Calculated properties

φ-AgIn2 (I4/mcm, tetragonal) | r2SCAN meta-GGA | vibrational free energy (50 K) 13 meV/atom | vibrational free energy (100 K) 3 meV/atom | vibrational free energy (200 K) -33 meV/atom | vibrational free energy (298 K) -81 meV/atom | vibrational free energy (600 K) -272 meV/atom | vibrational free energy (1000 K) -586 meV/atom
GeO9Rb2Si3 (P63/m, hexagonal) | r2SCAN meta-GGA | mean Bader basin volume (Rb) 23.7 Å³ | mean Bader basin volume (Ge) 5.8 Å³ | mean Bader basin volume (Si) 2.8 Å³ | mean Bader basin volume (O) 15.0 Å³
MoAs (Cmcm) | DFT (PBEsol) | volume 16.1 Å³ per atom
Fm-3m Au(111) on R-3 BiI3(0001) | r2SCAN+rVV10 | shortest distance across 3.13 Å | interface dipole 0.746 eV
TaW3 (Immm), (001) surface, ending in TaW over 2 W | r2SCAN meta-GGA | work function 4.83 eV
CeCoSb3 (Pbcm, orthorhombic) | r2SCAN meta-GGA | states at Fermi level with spin-orbit coupling 0.58 per eV per atom
Ta2NiSi2 (C2/m) | r2SCAN meta-GGA | field gradient Vzz (Ni) 3.22 ×10²¹ V/m² | field gradient's asymmetry (Ni) 0.11 | quadrupole coupling size (Ni) 12.6 MHz | highest NQR line (Ni) 6.32 MHz
SmAlO3 (samarium monoaluminate) (Pnma, orthorhombic) | HSE06 hybrid DFT (remark: 4f levels left out) | calculated band gap 6.37 eV
Fe2SSe3 (100) (Pm, monoclinic), outermost layer Se, subsurface Fe, from the bulk band edges | r2SCAN meta-GGA | surface ionization energy 5.68 eV
MAX-phase CGaTi2 (10-10) | r2SCAN meta-GGA | work function 3.95 eV
hexagonal Ru2B3(10-10)/orthorhombic platinum tetrafluoride (110) | r2SCAN+rVV10 with HSE06 band edges (remark: this method failed a lab check: a barrier's change between two metals on one substrate) | electron barrier 1.37 eV | hole barrier 1.93 eV
Ba2CdO2S2Zn (11-20) (P3m1, trigonal), 8.2 Å thick layer | HSE06 hybrid DFT | calculated smallest direct gap 3.386 eV
Mn3O10Zn (P1, triclinic) | r2SCAN+U+rVV10 | elastic constant (C44) 5.5 GPa | elastic constant (C66) 83.6 GPa | elastic constant (C14) 0.2 GPa
Ag2BeSe4Si (I-4, tetragonal) | HLE17 | electron effective mass 0.22 electron masses
CdAl3(BO3)4 (R32) | r2SCAN meta-GGA | states at the Fermi level per eV per atom of its element (Cd 4d) 0.038 | states at the Fermi level per eV per atom of its element (Al 3p) 0.003 | states at the Fermi level per eV per atom of its element (B 2p) 0.005 | states at the Fermi level per eV per atom of its element (O 2p) 0.20
GaP (gallium monophosphide) (P63/mmc, hexagonal), 2 GPa | PET-OMat-S (machine-learned potential) (remark: without LO-TO splitting) | highest zone-center phonon 277 cm⁻¹; vs experiment: GaP (F-43m) at ambient pressure: highest zone-centre phonon 364.2 cm⁻¹ (far-infrared ellipsometry)